DFT results

We ran DFT (PBEsol) on TiTaCu2 (Pmmm) and found that its calculated band gap E_g is 0.00 eV.

We ran r2SCAN+rVV10 on RbBeAs (C2/m) and found that its calculated band gap E_g is 1.59 eV.

We ran DFT (LDA) on HfZrTi2Si4 (Pm) (+3% uniaxial strain along [001]) and found that its calculated band gap E_g is 0.00 eV.

When BaHfSe3 (Pnma) is calculated with r2SCAN+rVV10, the calculated band gap E_g is 1.22 eV.

When CuGaS2 (Pna21) is calculated with hybrid DFT (HSE06), the calculated band gap E_g is 2.27 eV. Experiment gives CuGaS2 (I-42d) a band gap of 2.43 eV.

When rhombohedral GeTe is calculated with PW91, the calculated band gap E_g is 0.58 eV. Measurements on it find a band gap of 0.6 eV (distorted rock salt).

When ScAlN2 (P-4m2) (+2% biaxial strain in the (001) plane, other dimensions held) is calculated with DFT (PBEsol), the calculated band gap E_g is 2.12 eV.

We ran optB86b-vdW on LiSi2 (I4/mcm) and found that its calculated band gap E_g is 0.00 eV.